With r2SCAN+rVV10, we obtain for triclinic C₁₄H₃₀N₄O₁₀ in P1̄, no. 2 a formation energy of -0.55 eV per atom.
With r2SCAN meta-GGA, we obtain for rhombohedral LiHF₂ in R3̄m, no. 166 a phonon free energy at 50 K of 103 meV/atom, a phonon free energy at 100 K of 102 meV/atom, a phonon free energy at 200 K of 95 meV/atom, a phonon free energy at 298 K of 81 meV/atom, a phonon free energy at 600 K of 7 meV/atom and a phonon free energy at 1000 K of -139 meV/atom.
With HSE06 hybrid DFT, we obtain for zircon-type ZrSiO₄ a length of lattice vector a of 6.615 Å, a cell length c of 5.972 Å, a mass density of 4.660 g cm⁻³ and an average nearest-neighbor distance of 1.708 Å. Experimentally, it has a = 6.604 Å (zircon, tetragonal, single crystal, single-crystal XRD) and a density of 4.68 g/cm³ (zircon (high)).
With r2SCAN+rVV10, we obtain for Si₀.₆Ba₀.₄O₁.₆ glass (remark: a learned potential made the glass) a ρ of 3.92 g cm⁻³.
Calculations on AlPSe4 in C2/c with r2SCAN+rVV10 yield a shear elastic modulus of 7.4 GPa, an E-modulus of 18.9 GPa, a Poisson's ratio of 0.28, a mass density of 3.70 g cm⁻³, a hydrostatic bulk modulus of 11.9 GPa and a universal anisotropy of 7.2.
With r2SCAN meta-GGA, we obtain for tetragonal ZrRhPtZn in I4̄m2, no. 119 an absorptive part of the interband relative permittivity at 0.5 eV of 17, an absorptive part of the interband relative permittivity at 0.75 eV of 19, an absorptive part of the interband relative permittivity at 1 eV of 25, an absorptive part of the interband relative permittivity at 1.25 eV of 20, an absorptive part of the interband relative permittivity at 1.5 eV of 19 and an absorptive part of the interband relative permittivity at 2 eV of 24.
Calculations on cubic Sc₃AlO in Pm3̄m, no. 221 with r2SCAN meta-GGA yield an average Bader volume per Sc atom of 12.5 Å^3, an average Bader volume per Al atom of 34.3 Å^3 and an average Bader volume per O atom of 11.8 Å^3.
With r2SCAN meta-GGA, we obtain for cubic CoIrP in F4̄3m, no. 216 an absorptive part of the interband relative permittivity at 3 eV of 14 and an absorptive part of the interband relative permittivity at 5 eV of 8.7.
With r2SCAN meta-GGA, we obtain for monoclinic Ti₆Rh₂Al in C2/m, no. 12 an average Bader volume per Ti atom of 13.3 Å^3, an average Bader volume per Rh atom of 23.8 Å^3 and an average Bader volume per Al atom of 13.8 Å^3.
With r2SCAN meta-GGA, we obtain for tetragonal Sr₃Ca₁₂Al in P4/mmm, no. 123 (remark: metallic, and in good metals electrons carry most of the heat) a ratio of bulk modulus to shear modulus of 1.74, a speed of sound (longitudinal) of 4.05 km s⁻¹, a shear-wave speed cs of 2.31 km s⁻¹, an average sound velocity of 2.57 km s⁻¹, a Debye temperature θD of 219 K and a lower limit of lattice thermal conductivity of 0.40 W/(m·K).
With r2SCAN meta-GGA, we obtain for Ba2Mg6ZnGa in R-3m a closest Mg–Zn contact distance of 2.63 Å, a closest Mg–Ga contact distance of 2.79 Å and a closest Ba–Mg contact distance of 3.73 Å.
Calculations on the (001) surface of Ag2In2Te3S in C2 (ending in half a plane of Te over Ag) with r2SCAN+rVV10 yield an E_surf of 0.51 J/m2.
Calculations on the (101) tetragonal ZnAu₂SiSe₄ surface in I4̄, no. 82 with r2SCAN meta-GGA yield an E_surf of 0.11 J/m2.
With r2SCAN meta-GGA, we obtain for rhombohedral Ni₃AuBi₈ in R3̄, no. 148 a volume-specific absorption cross-section σ_abs/V of a small sphere in H₂O (400–700 nm) of 11 μm²/μm³ and a volume-specific absorption cross-section σ_abs/V of a small sphere in H₂O (700–1350 nm) of 3.0 μm²/μm³.
Calculations on trigonal LiSc₂S₃ in P3̄m1, no. 164 with the RPA on formation and cohesion (on r2SCAN's orbitals) yield a ΔEf^RPA of -2.02 eV per atom and an E_coh (RPA) of 4.94 eV per atom.
Calculations on monoclinic V₂O₃(SeO₃)₂ in P2₁/c, no. 14 with r2SCAN meta-GGA yield a stiffness coefficient c11 of 109 GPa, a stiffness coefficient c12 of 52.9 GPa, a stiffness coefficient c13 of 19.9 GPa, a stiffness coefficient c22 of 122 GPa, a stiffness coefficient c23 of 26.0 GPa and a stiffness coefficient c33 of 43.5 GPa.
Calculations on triclinic GaNpO₄(OH)₂ in P1̄, no. 2 with r2SCAN meta-GGA yield an energy separation to the next conduction band of 0.50 eV, a hole effective mass of 2.0 m0, a m*_DOS,h of 2.2 m0, a valence band effective density of states Nv at 300 K of 8.5e+19 cm⁻³ and a splitting of the top two valence bands of 0.67 eV.
With r2SCAN + spin-orbit coupling, we obtain for electrons in Ba2AlH7 in C2/c a Seebeck coefficient at 900 K and a carrier concentration of 1e+18 cm⁻³ of -729 μV K⁻¹, a Seebeck coefficient at 900 K and a carrier concentration of 1e+19 cm⁻³ of -531 μV K⁻¹, a Seebeck coefficient at 900 K and a carrier concentration of 1e+20 cm⁻³ of -333 μV K⁻¹ and a Seebeck coefficient at 900 K and a carrier concentration of 1e+21 cm⁻³ of -142 μV K⁻¹.
Calculations on fluorine on the selenium site in rhombohedral HgGa₄As₄Se in R3m, no. 160 with r2SCAN+rVV10 with HSE06 band edges yield a full width at half maximum of the emission band at 300 K for electron capture at charge 0 of 0.26 eV.
With HSE06 hybrid DFT, we obtain for tin on the antimony site in alpha-NaSbS₂ (remark: further charges may be stable) a (0/-1) acceptor level above the valence band of 0.40 eV and a (0/-1) acceptor level below the conduction band of 1.18 eV.
Calculations on cubic NaYRuH₆ in F4̄3m, no. 216 with DFT (PBEsol) yield an atomic volume of 9.3 Å3/atom.
Calculations on FePt5 in P-62m with r2SCAN meta-GGA yield a ħω_p of 4.98 eV, an rms Fermi velocity ⟨v_F²⟩^(1/2) of 4.61 ×10⁵ m/s, a ρ·λ of 11.0 ×10⁻¹⁶ Ω m², an ωp,min of 4.84 eV, a highest plasma frequency ωp in any direction of 5.05 eV and a ρ0λ along the best axis of 9.88 ×10⁻¹⁶ Ω m².
With HSE06 hybrid DFT, we obtain for hexagonal Mn₄OF₆ in P6₃mc, no. 186 a max abs(m) in Mn atomic spheres of 4.15 μB.
Calculations on Ra5SiI5 in C2/m with r2SCAN+rVV10 yield a resistivity–mean free path product along the worst axis of 76.3 ×10⁻¹⁶ Ω m².